Computed values

r2SCAN+rVV10 run on Y2MgSe4 (space group Fd-3m) finished: volume = 27.8 Å³/atom
r²SCAN run on Pd2MnIn (space group Fm-3m) finished: magnetisation = 0.80 T, spin polarisation at Fermi level = -18 %
r²SCAN run on Zn5Au4 (space group C2/m) finished: colour CIELAB (L*) = 90, colour CIELAB (a*) = -1, colour CIELAB (b*) = 5, colour CIELAB (C*) = 5
PET-MAD-S 1.6 (machine-learned potential) run on ZrSnCl6 (space group R-3), uniaxial strain ∥ [0001]: +0.8% (remark: without LO-TO splitting) finished: highest zone-center phonon frequency = 322 cm-1
r2SCAN shifted to the HSE06 gap run on MnCs3H5 (space group I4/mcm) finished: onset of direct absorption at 1 per μm = 3.85 eV, computed onset above band gap = 0.42 eV, onset of direct absorption at 10 per μm = 4.01 eV, direct absorption at 589 nm = 0.00 per μm, efficiency of an ideal solar cell 0.5 μm thick by direct absorption = 0.6 %
HSEsol run on ordered PbSi0.25Ge0.75 (space group R3m) finished: computed band gap = 0.00 eV
r²SCAN run on Bi2Ge3O9 (space group P63/m) finished: static dielectric constant = 10.8; vs measured: static permittivity = 9.7 (polycrystal, microwave dielectric measurement)
r²SCAN run on Y2CuSn6 (space group Cmmm) finished: states at Fermi level with spin-orbit coupling = 0.28 per eV per atom
r²SCAN run on Ti3Ge (space group I-4) finished: bulk modulus = 127 GPa
SevenNet-l3i5 (machine-learned potential) run on Ca2MgZnN (space group P4/mmm) finished: volume = 20.3 Å³/atom
r²SCAN run on Ga2Mg3La2 (space group C2/m) finished: nearest neighbours (Mg–Ga) = 2.76 Å, nearest neighbours (La–Ga) = 3.20 Å
r²SCAN run on clinopyroxene ScNaGe2O6 finished: isochoric specific heat at 298 K = 0.598 J/(g K)
r2SCAN+SOC run on AlGaMnSe4 (space group I-4) finished: magnetic anisotropy constant = 0.070 MJ/m³, magnetic anisotropy energy = 0.075 meV per magnetic atom
r2SCAN+rVV10 run on Au2Se3 (space group C2/c) finished: formation energy = 0.02 eV/atom
MACE-MPA-0+D3(BJ) (machine-learned potential) run on Ga3AlNAs3 (space group Pm) finished: lowest optical phonon at the zone centre (negative if imaginary) = 64.93 cm⁻¹
r²SCAN run on AlPt2Ba2 (space group C2/c) finished: quadrupole coupling size (Al) = 5.04 MHz, highest NQR line (Al) = 1.41 MHz